Calculated properties

Compound & Symmetry & Case & Method & Remark & Result & measured \\
\hline
Pd3PtB & Imma, #74 & - & DFT-r2SCAN & - & average Bader volume of Pd 15.4 Å^3; average Bader volume of Pt 17.4 Å^3; average Bader volume of B 5.3 Å^3 & - \\
C13H22O4 & P-1, #2 & - & r2SCAN+rVV10 & - & energy separation between the two highest valence bands 0.09 eV & - \\
holmium tantalate (HoTaO4) & C2/c, #15 & oxygen-site chlorine (Cl_O), 8f site at (0.16, 0.29, 0.66) & r2SCAN with HSE06 band edges & further charges may be stable & no. of unpaired electrons for defect charge +1 0.00; no. of unpaired electrons for defect charge 0 1; no. of unpaired electrons for defect charge -1 0.00 & - \\
lithium holmium tetraphosphate (LiHoP4O12) & C2/c, #15 & evaluated at temperature T = 600 K & DFT-r2SCAN & - & lattice thermal conductivity κL in the a direction 1.8 W m-1 K-1; κph ∥ b 1.7 W m-1 K-1; lattice thermal conductivity along the c axis 1.6 W m-1 K-1 & - \\
Mg2CdO3 & Immm, #71 & (001) facet & r2SCAN+rVV10 & - & surface energy per unit area 1.00 J/m^2 & - \\
CrNi6Al & P4/mmm, #123 & in the CrNi6Sn lattice & DFT-r2SCAN & - & DOS near EF (about ±0.2 eV) 1.078 states/eV per atom; electron spin polarization in an energy window around EF 0.82 % & - \\
C30H40FeN2S6 & P-1, #2 & - & r2SCAN+rVV10 shifted to the HSE06 gap & - & index of refraction at 51° to the a-axis for a wavelength of 589 nm 1.71; 589 nm refractive index for polarization 41° off the c-axis 1.98; 589 nm refractive index for polarization 49° off the c-axis 2.25 & - \\
Sc2TiNbN4 & P2/m & - & DFT-r2SCAN & - & single-crystal elastic constant C46 26.8 GPa & - \\
C22H10Cl4N2 & P-1 & - & rVV10 & - & volume per atom 12.0 Å^3/atom & volume 12.57 Å³/atom (174 K, diffraction) \\
half-Heusler ZrCoBi(110) on top of cubic Li2Se(110) & - & - & r2SCAN+rVV10 with HSE06 band edges & - & VBO (film − the substrate) 2.75 eV; CBO (film − the substrate) 0.37 eV & - \\
anatase (titanium dioxide) & - & nitrogen-fluorine pair (N_O–F_O) & DFT-r2SCAN & - & binding energy of the complex for (F_O-N_O)⁰ formed from F_O⁺ + N_O⁻ (positive if bound) 0.12 eV & - \\
Na6Fe2(CO3)4(SO4) & Fddd, #70 & - & r2SCAN+U & - & energy offset ΔE to the next same-spin valence band 0.00 eV & - \\
BaSr2In2As4 & C2/m, #12 & - & r2SCAN+rVV10 & - & energy separation between the two highest valence bands 0.81 eV & - \\
P63/mmc Ti2AlN(0001) on F-43m AlP(110), fit 2 & - & - & r2SCAN+rVV10 with HSE06 band edges & this method failed a lab check: a barrier's change between two metals on one substrate & Schottky barrier to the conduction band 0.425 eV; Schottky barrier to the valence band 1.84 eV & - \\
ordered Sn0.5Si0.5O2 & Cmmm, #65 & (001) in-plane biaxial strain of -3% & rigid-ion Morse (force field) & - & strain energy per atom 29.37 meV atom⁻¹; average in-plane stress (tensile positive) -16.06 GPa & - \\
LaSc2H3At6 & Cm, #8 & - & rVV10 & without LO-TO splitting & ω_max(Γ) 885 1/cm & - \\
MnAuSn2 & P-3m1, #164 & - & DFT-r2SCAN & - & DOS at the Fermi level (SOC included) 0.36 per eV per atom & - \\
NbNi9Al2 & P4/mmm, #123 & - & DFT-r2SCAN & - & total magnetic moment per atom 0.06 μB/atom & - \\
C20H36Cl2CuN12O8 & P-1, #2 & - & r2SCAN+rVV10 & - & main component Vzz of the EFG tensor at Cu -7.23 ×10²¹ V/m²; η of the EFG at Cu 0.11; Cu quadrupolar coupling magnitude 38.5 MHz; highest Cu NQR frequency 19.3 MHz; main component Vzz of the EFG tensor at Cl 0.51 ×10²¹ V/m²; η of the EFG at Cl 0.73 & - \\
ordered MnI0.5Br0.5Cl & R3m, #160 & - & r2SCAN+U+rVV10 & - & hole eff. mass (ab plane) 0.80 m0 & - \\
La2PtAuZn4 & Amm2, #38 & - & WC & - & DOS near EF (about ±0.4 eV) 0.578 states/eV per atom & - \\
CuV2O6 & P-1 & - & DFT-PBEsol & - & total magnetic moment per atom 0.00 μB/atom & - \\
In2B2AsP3 & Pm, #6 & - & DFT-r2SCAN & - & volume per atom 18.4 Å^3/atom & - \\
SbOF3 & P-1, #2 & conduction-band electrons & HSE06 with spin–orbit coupling & - & Seebeck coefficient at 900 K and a carrier concentration of 1e+18 cm⁻³ -591 uV/K; Seebeck coefficient at 900 K and a carrier concentration of 1e+19 cm⁻³ -394 uV/K; Seebeck coefficient at 900 K and a carrier concentration of 1e+20 cm⁻³ -205 uV/K; Seebeck coefficient at 900 K and a carrier concentration of 1e+21 cm⁻³ -62 uV/K & - \\